Simulation summary

| compound | space group | system | method | volume per atom [Å³ per atom] | experiment |
|---|---|---|---|---|---|
| Sc3Au2Ga3 | P-62m | - | DFT (r2SCAN) | 18.9 | - |
| SnPt2CaSb | No. 11 | - | DFT (r2SCAN) | 22.4 | - |
| InGaAs2 | P-42c | - | r2SCAN+rVV10 | 25.2 | - |
| Al2Y6O | No. 225 | - | DFT (r2SCAN) | 24.3 | - |
| RuAsP | Pmn21 | - | DFT (r2SCAN) | 15.7 | - |
| Al4Co2YCa | No. 11 | - | DFT (r2SCAN) | 18.0 | - |
| C18H14O3 | P-1 | - | r2SCAN+rVV10 | 8.8 | - |
| ordered RbMg0.5Zn0.5F3 | No. 225 | - | PET-MAD-S 1.6 (machine-learned potential) | 13.6 | - |
| CrLaBa2O6 | No. 12 | - | r2SCAN+U | 15.0 | - |
| indium(II) sulfide | No. 58 | (100) in-plane biaxial strain of +0.5% | DFT (PBEsol) | 23.1 | unstrained InS (Pnnm): volume = 23.29 Å³/atom (diffraction) |
| VTi5Ge12 | No. 22 | - | DFT (r2SCAN) | 15.6 | - |
| C10H12N2O10S2Zn | No. 14 | - | r2SCAN+rVV10 | 9.7 | - |
| Sn4Pd2Mn | No. 166 | - | DFT (r2SCAN) | 21.6 | - |
| VSn3S7Te | P3m1 | - | rev-vdW-DF2 | 22.7 | - |
| Na3CeAc2Se6 | C2/m | - | r2SCAN+rVV10 | 29.1 | - |
| EuC2 | I4/mmm | +3% biaxial strain in the (001) plane | DFT (r2SCAN) | 17.7 | unstrained EuC2 (C2/c): volume = 18.70 Å³/atom (298 K, diffraction) |